First-principles data

When the palladium platinum telluride PdPtTe₃ (R-3m) is calculated with optB86b-vdW, the V/N is 24.0 A^3/atom.
When the gallium phosphide GaP is calculated with PBE, the V/N is 20.8 A^3/atom. Experiment gives it a volume of 20.24 Å³/atom (diffraction).
When BaCdAu₂(CN)₆ (P1) is calculated with r2SCAN, the V/N is 20.3 A^3/atom.
When La₂HfO₂N₂ (I4/mmm) is calculated with PBE, the V/N is 15.8 A^3/atom.
We ran HSE06 on the rubidium tungsten oxide Rb₂WO₄ (C2/m) and found that its V/N is 21.1 A^3/atom. When it is measured, the volume is 20.38 Å³/atom (diffraction).
When MgAgSb (P-1) is calculated with r2SCAN, the V/N is 23.7 A^3/atom. In experiments on MgAgSb (I-4c2), the volume is 22.27 Å³/atom (diffraction).
We ran PBE on the yttrium iridium boride YIrB (P4₂/mmc) and found that its V/N is 17.5 A^3/atom.
We ran r2SCAN on La2CCl (R-3m) and found that its V/N is 23.7 A^3/atom. When it is measured, the volume is 23.54 Å³/atom (diffraction).
When LaFe2PN (Cmcm) is calculated with r2SCAN, the V/N is 14.5 A^3/atom.
We ran PBEsol on the titanium oxide Ti₂O₃ (P-3m1) and found that its V/N is 10.9 A^3/atom. In experiments on Ti2O3 (R-3c), the volume is 10.44 Å³/atom (diffraction).
We ran MACE-MPA-0 (machine-learned potential) on intermetallic NbPt (P6₃/mmc) and found that its V/N is 19.2 A^3/atom.
We ran PBEsol on hexagonal La2O3 (P-3m1) (-1.2% biaxial strain in the (0001) plane) and found that its V/N is 15.8 A^3/atom. As measured, unstrained La2O3 (Ia-3) has a volume of 18.62 Å³/atom (diffraction).
We ran PBE on the potassium lithium aluminum antimonide K₂LiAlSb₂ (Ibam) and found that its V/N is 30.6 A^3/atom.
When antiperovskite Sc3AlC (Pm-3m) is calculated with SevenNet-l3i5 (machine-learned potential), the V/N is 18.4 A^3/atom.
When the lanthanum ruthenium boride LaRu₄B₄ (P4₂/n) is calculated with r2SCAN, the V/N is 12.7 A^3/atom. When it is measured, the volume is 12.68 Å³/atom (diffraction).
When 4H-Ag (P63/mmc) (at 2.5 GPa) is calculated with EAM (force field), the V/N is 16.7 A^3/atom. Experimentally, Ag (P63/mmc) at ambient pressure has a volume of 18.04 Å³/atom (diffraction).
When GaAlN2 (P4/mmm) (+1.2% biaxial strain in the (001) plane) is calculated with PBE+D3, the V/N is 9.1 A^3/atom.
When In2NP (P3m1) is calculated with PBE+SOC, the V/N is 21.4 A^3/atom.
We ran r²SCAN+rVV10 on the rubidium lead sulfide Rb₂Pb₂S₃ (C2/c) and found that its V/N is 33.8 A^3/atom.
When Ta2W2C3 (R-3m) is calculated with r2SCAN, the V/N is 11.8 A^3/atom.
We ran PBEsol on L10 TiGa (P4/mmm) and found that its V/N is 15.1 A^3/atom.
We ran PET-OMAD-S (machine-learned potential) on Pb (Fm-3m) and found that its V/N is 30.1 A^3/atom. Experiment gives it a volume of 30.33 Å³/atom (diffraction).
When the lithium erbium telluride LiErTe₂ (R-3m) is calculated with optB86b-vdW, the V/N is 27.6 A^3/atom.
We ran r²SCAN+rVV10 on La3Ge2Br3 (P21/m) (no spin) and found that its V/N is 30.3 A^3/atom.
We ran r2SCAN on the barium zinc silicide BaZnSi (P4/nmm) and found that its V/N is 25.7 A^3/atom. In experiments on BaZnSi (P63/mmc), the volume is 26.90 Å³/atom (diffraction).
We ran PBEsol on cubic BaF₂ (Fm-3m) and found that its V/N is 19.5 A^3/atom. As measured, it has a volume of 19.86 Å³/atom (diffraction).
We ran PBEsol on the titanium silver nitride Ti₂Ag₂N (P-3m1) and found that its V/N is 14.0 A^3/atom.
We ran r²SCAN+rVV10 on KAgHgTeSe (Cmc2₁) and found that its V/N is 30.0 A^3/atom.
We ran PBEsol on LiBSiO₄ (I-4) and found that its V/N is 9.5 A^3/atom. In experiments on it, the volume is 9.29 Å³/atom (diffraction).
We ran PET-MAD-S 1.6 (machine-learned potential) on TiAgAl2 (P3m1) and found that its V/N is 16.5 A^3/atom.
When Ti5C2N3 (R-3m) is calculated with r2SCAN, the V/N is 9.7 A^3/atom.
When CsBaICl₂ (Pnma) is calculated with PBE, the V/N is 42.3 A^3/atom.